[experimental] KNbO3 (Amm2, for Nb): field gradient asymmetry = 0.8